Calculated properties

Formula	Symmetry	System	Method	Remark	Result	lab value
NaAlSi6O(CN2)4N6	P21	-	PBE0	-	volume 13 Å³/atom	-
TlCuAsCl6	C2	-	HSE06	-	calculated least direct gap 2.08 eV; calculated band gap with spin-orbit coupling 1.97 eV	-
γ-CuTi-type TiAg	-	-	r2SCAN	-	volume 17 Å³/atom	TiAg (P4/mmm): volume = 17.17 Å³/atom (diffraction)
Fm$\bar{3}$m GdSb(100) on top of Pa$\bar{3}$ MgSe$_{2}$(100)	-	-	r2SCAN+rVV10	this method failed a lab check: work of separation	work of separation 1.03 J/m²	-
Cs2Ca(TeO3)2	R-3m	-	r2SCAN	-	field gradient Vzz (Cs) -5.61 ×10²¹ V/m²; field gradient's asymmetry (Cs) 0.00; quadrupole coupling size (Cs) 0.465 MHz; highest NQR line (Cs) 0.100 MHz; field gradient Vzz (Ca) -0.98 ×10²¹ V/m²; field gradient's asymmetry (Ca) 0.00	-
YAu$_{3}$Ga$_{3}$	P2$_{1}$/m	-	r2SCAN	-	shear modulus 28.3 GPa; Young's modulus 77.8 GPa; Poisson ratio 0.38; density 11.2 g/cm³; hydrostatic bulk modulus 103 GPa; universal anisotropy index 0.80	-
PtFe6Ni7	P4/mmm	at 6 GPa	PBEsol	-	spin polarisation near the Fermi level -25.77 %; largest spin moment on one atom 2.553 μB	-
Ba2Ag4BiAs3	P-4m2	neutral Ag-on-As antisite (4-fold site), 30-atom cell, from the pure elements	r2SCAN+SOC	doubtful: it includes the strain energy of another functional's geometry	defect formation energy 0.2 eV	-